Computed values

1. (100)-oriented L21 GaMnNi2 surface, terminated by half a layer of MnGa over 2 Ni: DFT (r2SCAN) work function 3.99 eV
2. C3H7N9O in #14: r2SCAN+rVV10 distance to the next valence band 0.00 eV
3. (010)-oriented Ir3ZrMg2 surface in #65, slab thickness = 20.1 Å: DFT-PBEsol work function 4.51 eV
4. In5Au6 in #65: DFT (r2SCAN) mean Bader basin volume (Au) 23.4 Å³, mean Bader basin volume (In) 18.7 Å³
5. La4Ti3O12 in R-3, -0.8% biaxial strain in the (0001) plane: evGW@r2SCAN calculated band gap 5.73 eV; vs expt.: unstrained La4Ti3O12 (R-3): band gap 3.95 eV (powder, diffuse reflectance onset)
6. AgPSe3 in #12: GW (G₀W₀@r2SCAN) calculated least direct gap 1.76 eV, quasiparticle weight at valence top 0.75, quasiparticle weight at conduction bottom 0.75, calculated band gap with spin-orbit coupling 1.57 eV, calculated least direct gap with spin-orbit coupling 1.76 eV
7. CoBi3O6 in #36: r2SCAN+U largest spin moment within a sphere 2.75 μB, best other order less best altermagnet -2.0 meV per magnetic atom
8. Ag3Pd12Ge in #123, neutral Ge-on-Pd antisite (site 2 of 5), 32-atom host supercell, chemical potentials taken from the elemental phases: MACE-MPA-0 (machine-learned potential) formation energy -0.54 eV
9. TaN in Pm-3m, on the lattice of WN: DFT (r2SCAN) density of states within about 0.2 eV of the Fermi level 0.646 states/eV per atom, Drude plasma energy (mean over directions) 5.367 eV, resistivity times mean free path, ρλ (mean over directions) 7.625 10⁻¹⁶ Ω m²
10. TiNiSi-type PtTiGe, biaxially strained by -1.5% in the (001) plane: PET-OMat-S (machine-learned potential) energy relative to the unstrained cell 6.017 meV/atom, mean in-plane stress, positive in tension -4.129 GPa
11. Pnma SrV2O6(001) on R-3m GaGeTe(0001): r2SCAN+rVV10 work of separation 0.27 J/m², shortest distance across 3.23 Å, interface dipole -0.01 eV
12. ZnScInTe3 in Pnma: r2SCAN+rVV10 formation energy -0.80 eV/atom
13. SnAg2SiS4 in #31: DFT (r2SCAN) elastic constant (C11) 120 GPa, elastic constant (C12) 31.2 GPa, elastic constant (C13) 33.7 GPa, elastic constant (C22) 60.9 GPa, elastic constant (C23) 22.5 GPa, elastic constant (C33) 72.9 GPa
14. GaY2ScN4 in Cm: mBEEF volume 12.9 Å³/atom
15. CsNaB2H8 in #166: DFT (r2SCAN) energy above hull 8 meV/atom, cohesive energy 3.15 eV/atom, density 2.13 g/cm³
16. CaB5O8(OH)·H2O in #14, Li substituting for Ca, at the allowed chemical potentials that minimize its formation energy: r2SCAN+rVV10 with HSE06 band edges (remark: further charges may be stable) formation energy with Fermi level at valence band top (charge +1) 2.19 eV, formation energy with Fermi level at valence band top (charge 0) 1.64 eV, formation energy with Fermi level at valence band top (charge -1) 3.63 eV
17. HfPdAg in I4mm: DFT (r2SCAN) states at Fermi level with spin-orbit coupling 0.34 per eV per atom
18. KTaO3/SrZrxGe1−xO3 (x = 0.5), strained to KTaO3 (001): a dielectric-dependent hybrid + spin-orbit coupling hole barrier from the first layer into the second 0.079 eV, calculated first layer's gap 3.775 eV, calculated second layer's gap 6.611 eV
19. Sn3TeS8 in #166: r2SCAN+rVV10 gap slope with pressure -113 meV/GPa, calculated gap slope with log volume 2.86 eV, hydrostatic bulk modulus 25.3 GPa
20. Hg2BaO2Cl2 in #127: DFT (r2SCAN) bulk over shear modulus 3.56, longitudinal sound speed 3.11 km/s, transverse sound speed 1.41 km/s, mean sound speed 1.59 km/s, Debye temperature 168 K, minimum lattice thermal conductivity 0.42 W/(m K)
21. PtZrHfSe6 in #156, +3.38% shear, axes [11-20] and [1-100]: SCAN+rVV10 energy relative to the unstrained cell 4.572 meV/atom, shear stress 1.789 GPa
22. NbSeS in #160: r2SCAN+rVV10 gap slope with pressure -13.0 meV/GPa, calculated gap slope with log volume 0.48 eV, calculated least direct gap slope with log volume 0.97 eV, log moment slope with log volume 0.63, hydrostatic bulk modulus 37.2 GPa
23. Ga7NP2As4 in P1, neutral Ga vacancy (site 3 of 7), 28-atom cell: DFT (r2SCAN) largest shift of a host atom 0.630 Å
24. Cu9Se8 in Fm-3m: SevenNet-l3i5 (machine-learned potential) formation energy -0.11 eV/atom